rutile platinum dioxide in P42/mnm, tetragonal by HSE06 with spin–orbit coupling -> Seebeck coefficient at zero doping and T = 600 K -388 μV K⁻¹, Seebeck coefficient at zero doping and T = 900 K -290 μV K⁻¹
HfZrAl2 in Amm2, orthorhombic by r2SCAN (remark: metallic, and in good metals electrons carry most of the heat) -> electronic part of the thermal conductivity at room temperature derived from the electrical resistivity via the W–F law 27 W m⁻¹ K⁻¹, B/G ratio 1.53, speed of sound (longitudinal) 5.66 km/s, transverse sound velocity 3.34 km/s, average sound speed v_avg 3.70 km/s, θ_Debye 412 K, glass limit of κ_lat 0.96 W m⁻¹ K⁻¹
BaAg2Bi2 in P4/nmm, tetragonal by r2SCAN -> atomic volume 29.4 Å³/atom
Ag2ZnSnTe3S in Cm by HSE06 with spin–orbit coupling -> hole effective mass along the heaviest direction 2.5 m_e, valence-band density-of-states effective mass 0.39 m_e, N_V (300 K) 6e+18 cm^-3
Zr2AgAl in P4/mmm, tetragonal, +0.5% uniaxial strain along [110] by r2SCAN -> average transverse strain -0.163 %
Na3Tl3VI8 in R-3m, rhombohedral by r2SCAN+U+rVV10 -> occupation n_6s per Tl atom 2.0, centre of gravity of the occupied Tl 6s states with respect to the top of the valence band -4.27 eV, occupation n_6p per Tl atom 0.9, occupation n_3d per V atom 3.7, centre of gravity of the occupied V 3d states with respect to the top of the valence band -0.71 eV, occupation n_5p per I atom 5.5
(121) NbBr2Cl2 surface in Immm, orthorhombic by r2SCAN+rVV10 -> surface energy per unit area 0.25 J m⁻²
PbFCl-type barium hydride chloride, free carriers (electrons) by HSE06 with spin–orbit coupling -> maximum power factor divided by relaxation time at room temperature 3.2 ×10¹⁰ W/(m K² s), maximum power factor divided by relaxation time at 600 K 9.0 ×10¹⁰ W/(m K² s), maximum power factor divided by relaxation time at 900 K 16 ×10¹⁰ W/(m K² s)
4H-germanium carbide, -4.5% uniaxial strain along [0001], other dimensions held by GFN1-xTB (tight binding) -> directional harmonic mean hole mass ⟨1/m_h*⟩⁻¹ 0.542 m_e, strain energy 30.14 meV atom⁻¹, uniaxial stress (+ tensile, − compressive) -17.94 GPa
Cs2Na2Mg4Sb3As in I4mm, tetragonal by LDA -> directional harmonic mean hole mass ⟨1/m_h*⟩⁻¹ 0.473 m_e
FeRuIr2 in I4/mmm, tetragonal by r2SCAN -> occupation n_3d per Fe atom 6.5, occupied Fe 3d band center relative to the Fermi level -3.37 eV, occupation n_4d per Ru atom 7.3, occupied Ru 4d band center relative to the Fermi level -3.08 eV, occupation n_5d per Ir atom 7.9, occupied Ir 5d band center relative to the Fermi level -3.58 eV
Cs4IBr3 in Cmmm, orthorhombic by r2SCAN+rVV10 shifted to the HSE06 gap -> direct absorption onset at α = 1 μm⁻¹ 5.23 eV, computed excess of the optical onset over the energy gap 0.12 eV, direct absorption onset at α = 10 μm⁻¹ 5.78 eV, α at 589 nm (direct transitions only) 0.00 per μm, ideal solar conversion efficiency of a 0.5 micron thick PV cell without phonon-assisted absorption 0.0 %
V4OF11 in C2, monoclinic by r2SCAN+U -> ΔH_f -3.11 eV atom⁻¹
RhAu2In2Bi2 in C2/m, monoclinic by r2SCAN -> volume-normalised absorption cross-section of a small spherical particle in water over 400–700 nm 13 μm²/μm³, volume-normalised absorption cross-section of a small spherical particle in water over 700–1350 nm 3.7 μm²/μm³
monoclinic zirconia, gallium substitutional on zirconium adjacent to a carbon substitutional on oxygen by HSE06 (remark: the host may rearrange around C_O–Ga_Zr(+5); C_O–Ga_Zr(+5) may not be converged) -> net spin moment at charge +5 0 Bohr magnetons
Ba2UPuS6 in P21/c, monoclinic by r2SCAN+rVV10 -> U magnetic moment 1.27 Bohr magnetons, Pu magnetic moment 4.59 Bohr magnetons
Ca4Zn in I4/mmm by r2SCAN -> N(E) within ~0.2 eV of E_F 0.985 states/eV per atom, G_Hill 15.14 GPa, VRH-averaged elastic modulus E 36.97 GPa, elastic stiffness coefficient c11 49.55 GPa, elastic stiffness coefficient c12 2.93 GPa, elastic stiffness coefficient c13 14.88 GPa
AgBiZrS4 in Imma, orthorhombic by r2SCAN -> Fröhlich α (electrons) 1.13, electron polaron binding energy E_p 36 meV, e⁻ polaron eff. mass 0.56 m_e, hole Fröhlich parameter α_h 1.24, E_bind of the hole polaron 39 meV
Tl2U3NpO12 in R-3m, rhombohedral by r2SCAN -> net magnetization 0.17 μB per atom
SrHfO3(010) with a Cd(10-10) overlayer by r2SCAN+rVV10 -> smallest cross-interface atomic separation 2.35 Å, interface dipole potential step ΔV 1.18 eV
TaRhCu in Imm2, orthorhombic by r2SCAN (remark: metallic, and in good metals electrons carry most of the heat) -> B/G ratio 3.00, speed of sound (longitudinal) 4.97 km/s, transverse sound velocity 2.39 km/s, average sound speed v_avg 2.68 km/s, θ_Debye 329 K, glass limit of κ_lat 0.92 W m⁻¹ K⁻¹
Sc2Zn2In in P4/mbm, tetragonal by r2SCAN -> optical reflectivity R at 450 nm 45 %, optical reflectivity R at 550 nm 54 %, optical reflectivity R at 633 nm 56 %, optical reflectivity R at 650 nm 56 %
NiRu3Os6Cu6Zn2H2 in P3m1 by r2SCAN -> density ρ 13.87 g/cm3, decomposition energy ΔE_d (compound minus competing phases) 69 meV atom⁻¹, E_coh per atom 5.14 eV atom⁻¹, density of states at the Fermi level 0.45 per eV per atom
Li2ZrN2 (lithium zirconium nitride) in P-3m1, trigonal by HSE06 -> computed E_g (direct) 3.54 eV, computed band gap with SOC 2.75 eV
LiZnAs in P63mc by PBEsol on HSE06 bands with spin–orbit coupling -> electron mobility averaged over all directions at room temperature 1199 cm²/(V s), mobility of electrons within the basal plane at room temperature 999.6 cm²/(V s), mobility of electrons parallel to the c axis at room temperature 1597 cm²/(V s), μ_h (300 K, directional average) 355.9 cm²/(V s), basal-plane hole mobility at room temperature 170.2 cm²/(V s), 300 K hole mobility along the crystallographic c axis 727.1 cm²/(V s); vs observed: LiZnAs (F-43m): electron mobility 4.8 cm²/(V s), hole mobility 30 cm²/(V s) (1e+17 carriers per cm³, 295 K, Hall mobility, Hall effect)
NbRuRhGa in I-4m2, tetragonal by r2SCAN -> occupation n_4s per Ga atom 1.1, occupied Ga 4s band center relative to the Fermi level -7.62 eV, occupation n_4p per Ga atom 2.3, occupied Ga 4p band center relative to the Fermi level -3.89 eV
Ga2(HPO3)3 (gallium phosphite) in P63/m, hexagonal by evGW0 from r2SCAN -> evGW0 direct band gap 9.59 eV
SrBiVO5 in P-1, triclinic, at 300 K by r2SCAN -> phonon thermal conductivity 2.6 W m⁻¹ K⁻¹, isotopically pure κ_ph 2.6 W m⁻¹ K⁻¹, lattice thermal conductivity of a polycrystal with 100 nm grains 2.0 W m⁻¹ K⁻¹, lattice thermal diffusivity 1.2 mm²/s, constant-volume volumetric heat capacity ρc_v 2.05 MJ/(m³ K), heat-capacity-weighted anharmonic phonon linewidth as a percentage of frequency 3.3
α″-Fe8N by r2SCAN with spin–orbit coupling -> magneto-crystalline anisotropy energy density K_MCA 0.69 MJ/m³, E_MAE 0.054 meV per magnetic atom, anisotropy field B_a 0.71 T, magnetic hardness parameter √(K/(μ₀M_s²)) 0.38, upper bound on (BH)_max 971 kJ/m³, spin-only saturation magnetization μ₀M_s 2.43 T; vs observed: magnetic anisotropy constant 1 MJ/m³ (298 K), saturation magnetisation 2.3 T (α'', bulk material)
ScPtGa in Pnma, orthorhombic by r2SCAN -> B_0 135 GPa
MnIn3Cl5 in I4/mcm, tetragonal by r2SCAN+U+rVV10 -> energy above the convex hull 48 meV atom⁻¹, density ρ 3.93 g/cm3
HfZrO4 in Pc, Ga on Hf's site next to Y on Zr's site, an ordered alloy by PBE0 (remark: Ga_Hf–Y_Zr(-4) can rearrange into a lower defect; some electrons of Ga_Hf–Y_Zr(-4) may be the host's own; the host may rearrange around Ga_Hf–Y_Zr(-4); some electrons of Ga_Hf(-3) may be the host's own; the host may rearrange around Ga_Hf(-3)) -> binding energy of the complex for (Ga_Hf-Y_Zr)⁴⁻ formed from Ga_Hf³⁻ + Y_Zr¹⁻ (energy released on pairing) -0.40 eV